Calculated properties

1. MnZnNa2O4 (P2/m): r2SCAN+U shifted to the HSE06 gap refractive index at long wavelengths 2.08, electronic permittivity 4.33, refractive index at 589 nm 2.18, birefringence at long wavelengths 0.240, birefringence at 589 nm 0.295, onset of direct absorption at 1 per μm 2.99 eV
2. AlCdAgTe3 (Cm): r2SCAN with spin–orbit coupling (remark: The undoped crystal's own electrons and holes change the coefficient by 10 μV/K or more up to 10¹⁸ per cm³ at 900 K, and the second set's often at heavier doping and lower temperature too. Those values hang on the gap, and on giving electrons and holes the same relaxation time. r2SCAN usually makes a gap too narrow. HSE06 gives these bands a gap of 1.22 eV) undoped Seebeck coefficient (best conducting, 600 K) -162 μV/K, undoped Seebeck coefficient (best conducting, 900 K) -144 μV/K, undoped Seebeck coefficient (second, 600 K) -520 μV/K, undoped Seebeck coefficient (second, 900 K) -322 μV/K, undoped Seebeck coefficient (third, 600 K) -795 μV/K, undoped Seebeck coefficient (third, 900 K) -558 μV/K
3. hexagonal LaCl3: r2SCAN+rVV10 field gradient Vzz (La) -2.89 ×10²¹ V/m², field gradient's asymmetry (La) 0.00, quadrupole coupling size (La) 14.4 MHz, highest NQR line (La) 3.08 MHz, field gradient Vzz (Cl) -3.89 ×10²¹ V/m², field gradient's asymmetry (Cl) 0.52; vs measured: field gradient asymmetry = 0.49 (for Cl, at about 293 K, by solid-state NMR, on a powder)
4. Pm-3m PrB6(111) on P-3m1 La2O3(0001), fit 2: r2SCAN+rVV10 (remark: this method failed a lab check: work of separation) work of separation 0.948 J/m²
5. Ca2Pb3(AsO4)3Cl (P63/m): DFT (r2SCAN) electrons per atom (filled shells, Pb 6s) 1.9, band centre from the valence band top (filled shells, Pb 6s) -5.00 eV, electrons per atom (filled shells, Pb 6p) 0.9, band centre from the valence band top (filled shells, Pb 6p) -3.04 eV, electrons per atom (filled shells, As 4s) 0.5, band centre from the valence band top (filled shells, As 4s) -8.47 eV
6. CsTa(PO4)2 (C2/m), (101) surface, ending in O over O and 2 O, from the bulk band edges: DFT (r2SCAN) surface ionization energy 7.97 eV
7. Ca2MgTeO6 (C2/m): DFT (PBEsol) elastic Debye temperature 559.1 K
8. KTi3Bi5 (P6/mmm): r2SCAN+rVV10 resistivity times mean free path along worst axis 240 ×10⁻¹⁶ Ω m²
9. CoTi7 (Pm-3): MACE-MPA-0 (machine-learned potential) lowest optical phonon at the zone centre (negative if imaginary) 93.18 cm⁻¹
10. C (Fd-3m), interstitial Mg atom (Mg_i): DD-RSH-CAM (remark: further charges may be stable) emission width at 300 K (electron capture at charge +2) 0.70 eV
11. LaTe2 (Pma2): HSE06 with spin–orbit coupling undoped Seebeck coefficient (300 K) 131 μV/K, undoped Seebeck coefficient (600 K) 106 μV/K, undoped Seebeck coefficient (900 K) 94 μV/K
12. Ni9TaAs2 (P4/mmm): DFT (r2SCAN) site moments (As) 0.06 μB